DFT (PBEsol) run on trigonal Cr2InScO8 (P-3m1) finished: elastic constant C33 = 33.06 GPa, elastic constant C44 = 15.64 GPa, Poisson's ratio (Hill average) = 0.285, longitudinal speed of sound in a polycrystal = 4.172 km/s, transverse speed of sound in a polycrystal = 2.286 km/s, elastic Debye temperature = 302.3 K
rev-vdW-DF2 run on ferroelectric NaNO2 finished: elastic constant C33 = 67.1 GPa, elastic constant C44 = 13.5 GPa, elastic constant C66 = 9.3 GPa
DFT (PBEsol) run on hexagonal TaMoC2 (P63/mmc) finished: elastic constant C33 = 806.6 GPa, elastic constant C44 = 218.0 GPa, Poisson's ratio (Hill average) = 0.242, longitudinal speed of sound in a polycrystal = 7.350 km/s, transverse speed of sound in a polycrystal = 4.287 km/s, elastic Debye temperature = 640.9 K
rev-vdW-DF2 run on cubic Y2O3 finished: elastic constant C33 = 214 GPa, elastic constant C44 = 75.0 GPa, elastic constant C66 = 75.0 GPa; vs measured: C44 = 74.6 GPa (single crystal, 295 K, Brillouin spectroscopy)
DFT (PBEsol) run on Hf2NbCN (R3m) finished: elastic constant C33 = 422.4 GPa, elastic constant C44 = 120.5 GPa, Drude plasma energy (mean over directions) = 2.428 eV, Drude plasma energy (in the basal plane) = 2.275 eV, Drude plasma energy (along c) = 2.710 eV, resistivity times mean free path, ρλ (mean over directions) = 30.82 10⁻¹⁶ Ω m²
DFT (PBEsol) run on CoAu3 (I4/mmm) (remark: not the ground state) finished: elastic constant C33 = 204.2 GPa, elastic constant C44 = 56.56 GPa, Poisson's ratio (Hill average) = 0.414, longitudinal speed of sound in a polycrystal = 3.558 km/s, transverse speed of sound in a polycrystal = 1.364 km/s, elastic Debye temperature = 184.4 K
DFT (PBEsol) run on rhombohedral YAg2KCl6 (R-3) finished: elastic constant C33 = 18.89 GPa, elastic constant C44 = 4.69 GPa, Poisson's ratio (Hill average) = 0.339, longitudinal speed of sound in a polycrystal = 2.660 km/s, transverse speed of sound in a polycrystal = 1.312 km/s, elastic Debye temperature = 142.8 K
DFT (PBEsol) run on tetragonal Au4HfSc5 (P4/mmm) finished: elastic constant C33 = 135.5 GPa, elastic constant C44 = 57.02 GPa, Poisson's ratio (Hill average) = 0.320, longitudinal speed of sound in a polycrystal = 4.004 km/s, transverse speed of sound in a polycrystal = 2.059 km/s, elastic Debye temperature = 254.8 K
DFT (PBEsol) run on rhombohedral GeSi8C (R3m), in the SnSi8C lattice finished: elastic constant C33 = 193.8 GPa, elastic constant C44 = 54.36 GPa, Poisson's ratio (Hill average) = 0.214, longitudinal speed of sound in a polycrystal = 7.556 km/s, transverse speed of sound in a polycrystal = 4.556 km/s, elastic Debye temperature = 560.2 K
vdW-DF2 run on spherocobaltite (CoCO3) finished: elastic constant C33 = 137 GPa, elastic constant C44 = 41.8 GPa, elastic constant C66 = 54.7 GPa
DFT (PBEsol) run on tetragonal Cu5ZnPt2 (I4/mmm) finished: elastic constant C33 = 255.7 GPa, elastic constant C44 = 105.5 GPa, Poisson's ratio (Hill average) = 0.327, longitudinal speed of sound in a polycrystal = 4.790 km/s, transverse speed of sound in a polycrystal = 2.426 km/s, elastic Debye temperature = 348.8 K
r2SCANh run on cubic CoP3 (Im-3) finished: elastic constant C33 = 354 GPa, elastic constant C44 = 131 GPa, elastic constant C66 = 131 GPa
r2SCAN0 run on alpha-Fe2O3 finished: elastic constant C33 = 355 GPa, elastic constant C44 = 100 GPa, elastic constant C66 = 106 GPa; vs measured: C33 = 299.2 GPa (single crystal, 298 K, ultrasonic), C44 = 85 GPa (hematite, single crystal), C66 = 93.5 GPa (hematite, single crystal)
r2SCAN+D4 run on hercynite (Al2FeO4) finished: elastic constant C33 = 280 GPa, elastic constant C44 = 116 GPa, elastic constant C66 = 116 GPa; vs measured: C44 = 133.5 GPa (single crystal, MHz ultrasonics)
r2SCANh run on cubic BN (F-43m) finished: elastic constant C33 = 841 GPa, elastic constant C44 = 479 GPa, elastic constant C66 = 479 GPa; vs measured: C44 = 480 GPa
DFT (PBEsol) run on tetragonal SnBaLi2O4 (I-42m) finished: elastic constant C33 = 98.53 GPa, elastic constant C44 = 25.25 GPa, Poisson's ratio (Hill average) = 0.315, longitudinal speed of sound in a polycrystal = 4.800 km/s, transverse speed of sound in a polycrystal = 2.493 km/s, elastic Debye temperature = 346.4 K